compound, space group, observed, theory, result
BaYCrO4, Pnma, -, r²SCAN+U, calculated smallest direct gap 1.79 eV
GaHfSbO6, P212121, -, r²SCAN+rVV10, calculated smallest direct gap 3.42 eV
Rb2SbB3O8, P21/c, -, DFT-r2SCAN, calculated smallest direct gap 4.58 eV; calculated energy gap including spin-orbit interaction 4.51 eV
FeInO3, Pna21, -, DFT-HSE06, calculated smallest direct gap 3.44 eV; calculated energy gap including spin-orbit interaction 3.40 eV
SrAl2Cm2O7, I4/mmm, -, DFT-r2SCAN, calculated smallest direct gap 3.33 eV
Cs3Li2CeCl9, P-3m1, -, DFT-HSE06, calculated smallest direct gap 2.27 eV; calculated energy gap including spin-orbit interaction 2.18 eV
BeTiN2, P63mc, -, DFT-HSE06, calculated smallest direct gap 2.96 eV
CsYbP2O7, P21/c, -, DFT-HSE06, calculated smallest direct gap 4.95 eV
2H delafossite AgInO2, -, "AgInO2 (3-layer polytype, R-3m): smallest direct gap 3.0 eV (powder, diffuse reflectance); AgInO2 (3-layer polytype, R-3m): band gap 2.1 eV (powder, diffuse reflectance)", DFT-HSE06, calculated smallest direct gap 2.52 eV; calculated energy gap including spin-orbit interaction 1.64 eV
Pb3Cu3(PO4)4, C2/c, -, DFT-HSE06, calculated smallest direct gap 3.67 eV; calculated energy gap including spin-orbit interaction 3.61 eV
Na6Sn2S7, C2/c, -, DFT-HSE06, calculated smallest direct gap 3.21 eV; calculated energy gap including spin-orbit interaction 3.20 eV; calculated min. direct gap (incl. SOC) 3.20 eV
ZnBeS2, I-42d, -, DFT-HSE06, calculated smallest direct gap 4.15 eV; calculated energy gap including spin-orbit interaction 4.14 eV
La2Bi2Th5O10, I4/mmm, -, DFT-HSE06, calculated smallest direct gap 1.04 eV; density 9.64 g/cm^3; energy above the lowest-energy combination of other phases 75 meV/atom
YbTe, Fm-3m, -, r²SCANh, calculated smallest direct gap 0.76 eV
TlBiO3, R3c, -, DFT-HSE06, calculated smallest direct gap 2.78 eV
CaCuCl3, C2/c, -, DFT-HSE06, calculated smallest direct gap 4.05 eV; calculated energy gap including spin-orbit interaction 3.97 eV